{"compound": "MoSeTe", "space_group": "P6_3/mmc", "system": "randomly substituted solid solution", "method": "DFT-HSE06", "calculated E_g (with SOC) [eV]": 1.31, "calculated lowest direct bandgap [eV]": 1.59, "calculated E_g bowing factor [eV]": -0.07}
{"compound": "MnSn2SbS5", "space_group": "Cmc2_1", "method": "r2SCAN+rVV10", "calculated E_g (with SOC) [eV]": 0.00}
{"compound": "Hf3FeSn", "space_group": "P21/m", "method": "DFT-r2SCAN", "calculated E_g (with SOC) [eV]": 0.00}
{"compound": "Cu2Au3Zn2", "space_group": "C2/m", "method": "DFT-r2SCAN", "calculated E_g (with SOC) [eV]": 0.00}
{"compound": "CuNi2IrO6", "space_group": "R3", "method": "r2SCAN+U", "calculated E_g (with SOC) [eV]": 0.00}
{"compound": "BaScBi3", "space_group": "Pbcm", "method": "r2SCAN+rVV10", "calculated E_g (with SOC) [eV]": 0.00}
{"compound": "Ba2PtAg", "space_group": "P21/m", "method": "DFT-r2SCAN", "calculated E_g (with SOC) [eV]": 0.00}
{"compound": "Sn4Se3S", "space_group": "P2/c", "method": "DFT-HSE06", "calculated E_g (with SOC) [eV]": 0.10, "experimental value": "Sn4Se3S (alloy, Pnma): band gap 0.94 eV (300 K)"}
{"compound": "CeIr3B2", "space_group": "P6/mmm", "method": "DFT-r2SCAN", "calculated E_g (with SOC) [eV]": 0.00, "experimental value": "CeIr3B2 (phase not stated): band gap 0 eV (a metal, no gap)"}
{"compound": "TeSe", "space_group": "I4/mmm", "method": "r2SCAN+rVV10", "calculated E_g (with SOC) [eV]": 0.00, "experimental value": "Se0.5Te0.5 (alloy, P3121): optical gap 0.75 eV (approximate, nominal composition, optical absorption)"}
{"compound": "HfAg9", "space_group": "C2/m", "method": "DFT-r2SCAN", "calculated E_g (with SOC) [eV]": 0.00}
{"compound": "EuTl2", "space_group": "P6_3/mmc", "method": "DFT-r2SCAN", "calculated E_g (with SOC) [eV]": 0.00}